With r2SCAN+rVV10, we obtain for C<sub>17</sub>H<sub>15</sub>NS [P2<sub>1</sub>] a nearest-neighbour C–H distance of 1.08 Å, a nearest-neighbour C–N distance of 1.28 Å, a shortest C–C distance of 1.38 Å and a nearest-neighbour C–S distance of 1.71 Å.

With r2SCAN, we obtain for lanthanum aluminum silicide (LaAlSi<sub>2</sub>) [P-3m1] an E<sub>form</sub> of -0.56 eV per atom.

With r2SCAN+rVV10, we obtain for the (101) facet of Hf<sub>2</sub>AgZn<sub>2</sub> intermetallic [P4/mbm] (d<sub>slab</sub> = 10.2 Å) a computed VBM–CBM gap of 0.00 eV.

Calculations on β-gallium(II) selenide [P6<sub>3</sub>/mmc] with r2SCAN+rVV10 yield a volume per atom of 24.6 Å3/atom. Measurements on GaSe (P63/mmc) find a volume of 24.24 Å³/atom (diffraction).

With r2SCAN+rVV10 with HSE06 band edges, we obtain for a cubic NbRh<sub>3</sub>(110) contact on monoclinic Cu<sub>2</sub>GeS<sub>3</sub>(010) (remark: this method failed a lab check: a barrier's change between two metals on one substrate) an electron injection barrier of 0.466 eV and a hole injection barrier of 0.764 eV.

Calculations on Zr2SbS [R3m] with r2SCAN yield a zirconium 4d occupation number per atom of 3.3, a centre of gravity of the occupied Zr 4d states with respect to the Fermi energy of -3.18 eV, an antimony 5s occupation number per atom of 1.5, a centre of gravity of the occupied Sb 5s states with respect to the Fermi energy of -10.15 eV, an antimony 5p occupation number per atom of 3.6 and a centre of gravity of the occupied Sb 5p states with respect to the Fermi energy of -3.31 eV.

With r2SCAN, we obtain for FeRh<sub>4</sub>Zn<sub>2</sub>Ga intermetallic [P4/mmm] a Ga quadrupolar coupling constant C<sub>Q</sub> (absolute value) of 0.383 MHz and a highest NQR transition frequency for Ga of 0.191 MHz.

With r2SCAN+rVV10 with HSE06 band edges, we obtain for an orthorhombic Sb<sub>2</sub>S<sub>3</sub>(100)/tetragonal Si<sub>3</sub>Ge(112) [diamond structure (110)] junction a valence band offset of Sb<sub>2</sub>S<sub>3</sub> with respect to Si<sub>3</sub>Ge of -1.02 eV and a conduction band offset of Sb<sub>2</sub>S<sub>3</sub> with respect to Si<sub>3</sub>Ge of -0.06 eV.

Calculations on γ-trilithium vanadate (at a temperature of 600 K) with r2SCAN yield a cubic force at classical thermal amplitudes (% of harmonic) of 23, a percentage of the inverse lifetime of heat-carrying phonons due to four-phonon collisions of 14 and a percentage contribution of tunneling to thermal conductivity of 15.

With r2SCAN+rVV10, we obtain for amorphous (In<sub>2</sub>O<sub>3</sub>)<sub>0.664</sub>(Al<sub>2</sub>O<sub>3</sub>)<sub>0.206</sub>(ZnO)<sub>0.131</sub> (remark: a learned potential made the glass; this method failed its lab check; its conductivities tend to be low) a κ<sub>AF</sub>(600 K) of 0.886 W/m-K.

Calculations on FI<sub>6</sub>Na<sub>4</sub>Ni [Cm] with r2SCAN+U+rVV10 yield an average volume of sodium atoms by Bader partitioning of 10.3 Å3, an average volume of nickel atoms by Bader partitioning of 12.8 Å3, an average volume of iodine atoms by Bader partitioning of 49.3 Å3 and an average volume of fluorine atoms by Bader partitioning of 19.9 Å3.

Calculations on ZrNbMo intermetallic [P4/nmm] with r2SCAN+rVV10 (remark: the magnetic order is undecided) yield a net spin moment of 0.15 μB per atom.

With r2SCAN and r2SCAN+rVV10, we obtain for YBiOS2 [P4/nmm] a highest polar LO phonon frequency of 576 cm-1.

With r2SCAN, we obtain for indium hafnium fluoride (In<sub>2</sub>HfF<sub>6</sub>) [P-3m1] a crystal density of 4.56 g cm⁻³ and a cohesive energy of 4.90 eV per atom.

With r2SCAN+U, we obtain for barium cobalt oxide (Ba<sub>3</sub>Co<sub>10</sub>O<sub>17</sub>) [R-3m] an rms vibrational amplitude of barium along a single axis at T = 0 K of 0.037 Å, an rms vibrational amplitude of cobalt along a single axis at T = 0 K of 0.036 Å and an rms vibrational amplitude of oxygen along a single axis at T = 0 K of 0.055 Å.

Calculations on Ba2MgAu6Al [R-3m] with r2SCAN yield a colour parameter L* of 81, a CIELAB a* of -1, a b* value of 0.00 and a C* value in CIELAB color space of 1.

With r2SCAN+rVV10, we obtain for rubidium indium tin bromide (Rb<sub>2</sub>InSnBr<sub>5</sub>) [Cmc2<sub>1</sub>] a V<sub>zz</sub>(In) of 2.46 ×10²¹ V/m², a (V<sub>xx</sub> − V<sub>yy</sub>)/V<sub>zz</sub> at the In site of 0.89, an In quadrupolar coupling constant C<sub>Q</sub> (absolute value) of 45.9 MHz, a highest NQR transition frequency for In of 7.14 MHz, a V<sub>zz</sub>(Sn) of -3.03 ×10²¹ V/m² and a (V<sub>xx</sub> − V<sub>yy</sub>)/V<sub>zz</sub> at the Sn site of 0.90.

Calculations on Mg4TaNbN6 [C2] with HISS yield a computed VBM–CBM gap of 3.10 eV.

With r2SCANh+SOC, we obtain for CaZn7O8 [P3m1] a computed minimum direct band gap of 2.449 eV.

With r2SCAN, we obtain for HfZrMoPt intermetallic [P4mm] a G-modulus of 58.7 GPa, an elastic modulus of 159 GPa, a Poisson's ratio of 0.35, a crystal density of 12.8 g cm⁻³, a hydrostatic bulk modulus of 176 GPa and a universal anisotropy index (5G_V/G<sub>R</sub> + K<sub>V</sub>/K<sub>R</sub> − 6) of 0.25.

With HSE06+SOC, we obtain for the GaAs/AlAs<sub>0.125</sub>P<sub>0.6875</sub>Sb<sub>0.1875</sub> heterojunction, (001) orientation, at the in-plane lattice constant of GaAs a valence band offset of GaAs with respect to AlAs<sub>0.125</sub>P<sub>0.6875</sub>Sb<sub>0.1875</sub> of 0.451 eV, a computed band gap E<sub>g</sub> of GaAs of 1.304 eV and a computed band gap E<sub>g</sub> of AlAs<sub>0.125</sub>P<sub>0.6875</sub>Sb<sub>0.1875</sub> of 1.565 eV.

With r2SCAN, we obtain for Hf2MoRu [P4/mmm] a single-crystal elastic constant C11 of 306 GPa, a single-crystal elastic constant C12 of 145 GPa, a single-crystal elastic constant C13 of 119 GPa, a single-crystal elastic constant C33 of 310 GPa, a single-crystal elastic constant C44 of 79.8 GPa and a single-crystal elastic constant C66 of 73.4 GPa.

Calculations on Ba<sub>4</sub>O<sub>9</sub>Sb<sub>2</sub> [P6<sub>3</sub>/m] with r2SCAN yield an electron mass m* in the basal (ab) plane of 0.49 m_0 and a conduction-band effective mass along c of 0.36 m_0.

Calculations on barium strontium bismuth nitride (BaSr<sub>2</sub>BiN) [P4/mmm] with r2SCAN+rVV10 yield a ⟨q<sub>Bader</sub>⟩(Ba) of 1.21 e, a ⟨q<sub>Bader</sub>⟩(Sr) of 1.37 e, a ⟨q<sub>Bader</sub>⟩(Bi) of -1.96 e and a ⟨q<sub>Bader</sub>⟩(N) of -1.99 e.